Simulation summary

Compound; Space group; System; experiment; Functional; Result
SrCuO2(O2); P-1; -; -; DFT (r2SCAN); "DOS effective mass m_d* of the conduction band 4.0 m₀; effective conduction band density of states (300 K) 2e+20 cm^-3; energy distance to the next-lowest conduction band with the same spin orientation 0.31 eV; effective hole mass 4.7 m₀; hole DOS effective mass 7.4 m₀; effective density of states in the valence band at room temperature 5e+20 cm^-3"
SrMgAl4; P6/mmm; -; -; DFT (r2SCAN); "lattice parameter along the a axis 4.611 Å; c 7.314 Å; density ρ 2.711 g/cm³; average nearest-neighbor distance 2.857 Å; shortest interatomic distance d_min 2.662 Å"
LaPdCd; P-62m; -; -; DFT (r2SCAN); "spectral extent of optical hyperbolicity 0.00 eV; mean imaginary part of the interband dielectric function from 800 to 2500 nm 36"
dreyerite (BiVO4); -; (100) plane strained biaxially by -1.6%; unstrained BiVO4 (I41/amd): volume = 14.63 Å³/atom (diffraction); DFT (PBEsol); volume per atom 13.9 Å³ per atom